Simulation summary

Crystal  Symmetry  System  lab value  Method  Remark  Result
TiTaTe4  #10  -  -  r2SCAN+rVV10  -  unscreened plasma energy of free electrons 3.45 eV; least unscreened plasma energy over polarisations 0.98 eV; lowest plasmon 17.80 eV; sunlight absorbed by an opaque piece 57 %; daylight through a 10 nm film 55 %; width of hyperbolic range 0.23 eV
Y2BiGaS6  P21/m  -  -  r2SCAN+rVV10  -  electron mass within layers 0.50 m_e; electron density of states mass 1.3 m_e; effective density of conduction states at 300 K 3.6e+19 per cm³; distance to the next conduction band 0.09 eV; hole mass 1.9 m_e; hole mass within layers 1.6 m_e
Cd2Si2BiAs3  #5  -  -  r²SCAN  -  density 5.690 g/cm³; mean distance to the nearest neighbour 2.476 Å; lattice constant a 12.70 Å; lattice constant b 6.019 Å; lattice constant c 6.149 Å; β of the conventional cell 117.5 °
ordered Sc0.2Al0.8N  #71  (001)-plane biaxial strain: -3.6%  -  HSE06+BSE  -  binding energy of the lowest direct exciton 0.320 eV; energy of the lowest bright exciton 2.462 eV
Hf2TiS6  #12  -  -  r2SCAN+SOC  The undoped crystal's own electrons and holes change the coefficient by 10 μV/K or more up to 10¹⁸ per cm³ at 600 K and up to 10¹⁹ at 900 K, and the second set's often at heavier doping and lower temperature too. Those values hang on the gap, and on giving electrons and holes the same relaxation time. r2SCAN usually makes a gap too narrow. HSE06 gives these bands a gap of 1.28 eV  undoped Seebeck coefficient (600 K) 110 μV/K; undoped Seebeck coefficient (900 K) 111 μV/K
YCuOS  P4/nmm  -  -  GGA-PBEsol  -  volume 14.6 Å³/atom
Y6Ru5Zn  #65  -  -  r²SCAN  -  resistivity times mean free path along worst axis 18.2 ×10⁻¹⁶ Ω m²
U2SbO2  #139  -  -  r²SCAN  -  absorption of a small sphere in water (400 to 700 nm) 13 μm²/μm³; absorption of a small sphere in water (700 to 1350 nm) 5.6 μm²/μm³
Cs2VF6  #71  -  -  r2SCAN+U  -  mean Bader basin volume (Cs) 35.0 Å³; mean Bader basin volume (V) 6.4 Å³; mean Bader basin volume (F) 16.0 Å³
CH4  #217  at a pressure of 1 GPa  -  SCC-DFTB+LJ (tight binding)  -  calculated smallest direct gap 17.63 eV
cubic Co2NbSn  -  -  saturation moment per atom = 0.13 μB (L2_1)  r²SCAN  -  magnetisation 0.60 T; spin polarisation at Fermi level 93 %
HfSi5C6  R3  -1.5% biaxial strain in the (0001) plane  -  GFN1-xTB (tight binding)  -  calculated smallest direct gap 1.634 eV
Pt  #225  -  bulk modulus = 277 GPa (equation of state from compression to 100 GPa)  GGA-PBE  -  bulk modulus 249 GPa
glassy PTe3Se6  -  -  -  r2SCAN+rVV10  a learned potential made the glass  static dielectric constant 26.0
Ba2Cu(AsO4)2  C2/m  -  -  r²SCAN  -  energy above hull 5 meV/atom; cohesive energy 4.85 eV/atom; density 4.56 g/cm³
YMn3Al4O12  Im-3  Pb substituting for Mn, 1 in 6  -  WC  not the ground state  largest spin moment on one atom 3.218 μB